Calculated properties

Crystal; Symmetry; Case; measured; Method; Remark; Result
Zr₂Ga; I4/mcm, tetragonal; -; -; PET-MAD-S 1.6 (machine-learned potential); -; lowest zone-centre optic mode frequency (negative when imaginary) 94.42 cm-1
(101̄0) Hg surface; P6/mmm, hexagonal; terminated by Hg over Hg; -; DFT-r2SCAN; -; isotropic part of the surface stress tensor (positive for tension) 0.0 N/m
LaMg₆Sn₂; P4/mmm, tetragonal; -; -; DFT-r2SCAN; -; "bare conduction-electron plasma energy E_p 4.15 eV; lowest principal unscreened plasma frequency 3.92 eV; first (lowest) plasmon energy 11.88 eV; localized surface plasmon resonance quality factor −ε_1/ε_2 at 633 nm 0.56; percentage of solar radiation absorbed by an opaque slab 31 %; luminous transmittance of a 10 nm thick film 19 %"
V6PtAs; Pm-3; -; -; DFT-r2SCAN; -; largest sphere-integrated spin magnetisation 0.70 μ_B
YAu4Sn2; R-3m; -; -; DFT-r2SCAN; -; "plasma energy ħω_p 5.33 eV; square root of the mean-square Fermi velocity 7.57 ×10⁵ m/s; bulk resistivity × electron mean free path 13.9 ×10⁻¹⁶ Ω m²; minimum plasma energy ħω_p 4.41 eV; ω_p,max 5.74 eV; resistivity–mean free path product along the best axis 12.3 ×10⁻¹⁶ Ω m²"
MnTe; F4̄3m, cubic; -; MnTe (F-43m): highest zone-centre phonon 190 cm⁻¹ (film, 17 K, Raman scattering); optB88-vdW; "not the ground state; without LO-TO splitting"; highest-frequency Γ mode without LO–TO splitting 178 cm-1
Zr₂Co₃Ge; P6₃/mmc, hexagonal; -; -; DFT-r2SCAN; -; "average Bader charge of Zr 1.43 e; average Bader charge of Co -0.73 e; average Bader charge of Ge -0.66 e"
CaF2-type CoSi₂; -; -; Young's modulus 160 GPa; DFT-PBEsol; -; "shear modulus of elasticity 75 GPa; modulus of elasticity 199 GPa"
Sr₂Ta₅O₉; P4/mmm, tetragonal; -; -; DFT-r2SCAN; -; ρ × λ (worst axis) 212 ×10⁻¹⁶ Ω m²
Cu₃Ni₃S₈; R3̄m, rhombohedral; -; -; DFT-r2SCAN; -; "plasma energy ħω_p 2.78 eV; square root of the mean-square Fermi velocity 3.02 ×10⁵ m/s; bulk resistivity × electron mean free path 21.0 ×10⁻¹⁶ Ω m²; minimum plasma energy ħω_p 2.55 eV; ω_p,max 2.89 eV; resistivity–mean free path product along the best axis 19.3 ×10⁻¹⁶ Ω m²"
MoGaN₂; P3m1, trigonal; -; -; DFT-PBEsol; -; lowest zone-centre optic mode frequency (negative when imaginary) 120.9 cm-1
C11b Cr₂Al; -; ε = +2% along [100], all other strain components zero; -; DFT-PBEsol; -; lowest zone-centre optic mode frequency (negative when imaginary) 208.5 cm-1
Tl₂SmHoS₄; P2/m, monoclinic; -; -; DFT-HSE06; 4f levels left out; "calculated lowest direct bandgap 2.29 eV; calculated electronic band gap E_g with SOC included 1.93 eV; calculated minimum vertical band gap in the presence of SOC 2.27 eV"
Mg₂Ir₅GaSi₂; P4/mbm, tetragonal; -; -; DFT-r2SCAN; -; "Ga quadrupolar coupling magnitude 8.24 MHz; highest zero-field quadrupole resonance frequency of the Ga nuclei 4.12 MHz; Si-site V_zz -2.20 ×10²¹ V/m²"
Fr2ZnF4; I4/mmm; -; -; r²SCAN shifted to the HSE06 gap + spin-orbit coupling; -; "refractive index n (λ → ∞) 1.61; electronic part of the relative permittivity (ε_el) 2.60; refractive index at a wavelength of 589 nm 1.63; optical birefringence (λ → ∞) 0.004; 589 nm birefringence 0.004; V-number 69"
Ni3Ti-type TiPd₃; -; -; -; DFT-r2SCAN; -; "abs. cross section per particle volume (small sphere in water, 400–700 nm) 7.7 μm²/μm³; abs. cross section per particle volume (small sphere in water, 700–1350 nm) 1.8 μm²/μm³"
LaRuZn₁₁; C2/m, monoclinic; -; -; DFT-r2SCAN; -; "PDOS(E_F) of lanthanum 5d orbitals per eV per atom of La 0.96; PDOS(E_F) of lanthanum 4f orbitals per eV per atom of La 0.091; PDOS(E_F) of ruthenium 4d orbitals per eV per atom of Ru 1.03; PDOS(E_F) of zinc 3d orbitals per eV per atom of Zn 0.009"
ordered Ba₁.₅Sr₁.₅SbN; P6₃/mmc, hexagonal; C-for-N substitution; -; r²SCAN+rVV10 with HSE06 band edges; -; "(0/−) charge transition level above the VBM 0.84 eV; (0/−) charge transition level below the CBM 0.51 eV"
GaS; Pnnm, orthorhombic; -; GaS (P63/mmc): band gap 2.55 eV (derivative of transmittance and reflectance spectra); DFT-HSE06; -; calculated energy band gap 2.67 eV
(101̄0) Mg₅Cu surface; P6̄2m, hexagonal; slab thickness = 9.2 Å; -; DFT-HSE06; -; E_vac − E_F 3.51 eV
ScPt₂Au; P4/mmm, tetragonal; -; -; DFT-PBEsol; -; "reflectivity at 589 nm 64.40 %; refractive index at a wavelength of 589 nm 5.480; extinction coefficient at 589 nm 4.426; extinction coefficient at 193 nm 1.681; lowest zone-centre optic mode frequency (negative when imaginary) 111.6 cm-1"
wolframite-type MgWO₄; P2/c, monoclinic; -1% uniaxial strain parallel to [010]; unstrained MgWO4 (P2/c): refractive index 2.167 (at 1064 nm, greatest principal value, prisms); HSE06+BSE; -; "electron–hole binding energy of the lowest direct excitonic state 1.156 eV; energy of the first bright exciton 4.028 eV; index of refraction at 589 nm (excitons included) 2.196"
Co₂TaSi₂; I4/mmm, tetragonal; -; -; PET-OMat-S (machine-learned potential); -; volume per atom 12.8 A^3/atom
Sc₃Ru₂Ge; P4/mmm, tetragonal; -; -; DFT-r2SCAN; -; "PDOS(E_F) of scandium 3d orbitals per eV per atom of Sc 0.32; PDOS(E_F) of ruthenium 4d orbitals per eV per atom of Ru 0.26; PDOS(E_F) of germanium 4s orbitals per eV per atom of Ge 0.013; PDOS(E_F) of germanium 4p orbitals per eV per atom of Ge 0.22"